First-principles data

HISS gives Zr2CoSi2 (C2/m) (ε_[010] = +0.8%, uniaxial) a mean density of states in a window of roughly ±0.2 eV centred on EF of 0.404 states/eV per atom, a strain-induced change in total energy of 0.728 meV/atom and a uniaxial normal stress (compression negative) of 1.976 GPa.
WC gives Heusler NbCo2Al a mean density of states in a window of roughly ±0.2 eV centred on EF of 0.318 states/eV per atom, a mean magnitude of the group velocity on the Fermi surface of 3.331 10⁵ m/s, a spin polarization near the Fermi level of 67.75 % and a largest atomic spin magnetic moment of 0.989 Bohr magnetons. Experimentally, it has an ordered moment of 0.67 μB (for Co).
r²SCAN gives Cr2FeNi3 (P4/mmm) a mean density of states in a window of roughly ±0.2 eV centred on EF of 0.752 states/eV per atom, a spin polarization near the Fermi level of 24.38 % and a largest atomic spin magnetic moment of 2.818 Bohr magnetons.
r²SCAN predicts that Ta3Cr (Pm-3n) (on the lattice of Mo3Cr) has a mean density of states in a window of roughly ±0.2 eV centred on EF of 0.695 states/eV per atom and a spin polarization near the Fermi level of -19.25 %.
MS2 predicts that Y3ScO (Pm-3m) has a mean density of states in a window of roughly ±0.2 eV centred on EF of 1.311 states/eV per atom.
SOGGA predicts that ScTi2InC (P4/mmm) has a mean density of states in a window of roughly ±0.2 eV centred on EF of 0.641 states/eV per atom, a VRH shear modulus G of 103.9 GPa, an E_VRH of 249.9 GPa, a C11 of 309.0 GPa, a C12 of 75.83 GPa and a C13 of 49.96 GPa.
GAM gives RuRh2CoAl4 (R-3m) a mean density of states in a window of roughly ±0.2 eV centred on EF of 0.214 states/eV per atom.
PBEsol predicts that the CoNbGe2(100) surface (P4/nmm) (film 9.2 angstroms in thickness) has a mean density of states in a window of roughly ±0.2 eV centred on EF of 0.654 states/eV per atom.
HISS predicts that the (110) surface of NbRuCu (I4mm) (9.1 Å film) has a mean density of states in a window of roughly ±0.2 eV centred on EF of 0.463 states/eV per atom.
PBEsol gives MgCu2-type TmAl2 (remark: doubtful: the run may have ended in a false, metastable or unconverged electronic or spin state) a mean density of states in a window of roughly ±0.2 eV centred on EF of 4.021 states/eV per atom and a spin polarization near the Fermi level of -88.43 %.
optPBE-vdW gives Sr2ZnAl6 (C2/m) (lattice fixed to that of Ca2ZnAl6) a mean density of states in a window of roughly ±0.2 eV centred on EF of 0.361 states/eV per atom.
HSE06 gives TiZrCN (R3m) a mean density of states in a window of roughly ±0.2 eV centred on EF of 0.240 states/eV per atom and a mean magnitude of the group velocity on the Fermi surface of 8.147 10⁵ m/s.
optB88-vdW predicts that SrMgLaIn (P4mm) has a mean density of states in a window of roughly ±0.2 eV centred on EF of 0.841 states/eV per atom and a mean magnitude of the group velocity on the Fermi surface of 2.826 10⁵ m/s.
AM05 predicts that Cu (Fm-3m) (-1% uniaxial strain along [001]) has a mean density of states in a window of roughly ±0.2 eV centred on EF of 0.295 states/eV per atom, a mean magnitude of the group velocity on the Fermi surface of 11.00 10⁵ m/s, a direction-averaged Drude plasma frequency of 9.145 eV, an ab-plane unscreened plasma frequency of 9.146 eV, a Drude plasma frequency for light polarized along c of 9.143 eV and a ⟨ρλ⟩ (orientational average) of 6.502 10⁻¹⁶ Ω m². When unstrained Cu (Fm-3m) is measured, the plasma energy is 9.3 eV (bulk, Drude parameter), the plasma energy is 8.4 eV (300 K, infrared Drude fit) and the plasma energy is 9.04 eV (unscreened Drude value).
PBEsol predicts that InAl3P3Bi (P3m1) has a mean density of states in a window of roughly ±0.2 eV centred on EF of 0.115 states/eV per atom.
LDA predicts that Pt4CoAl5 (P4/mmm) has a mean density of states in a window of roughly ±0.2 eV centred on EF of 0.419 states/eV per atom, a spin polarization near the Fermi level of -3.31 % and a largest atomic spin magnetic moment of 0.572 Bohr magnetons.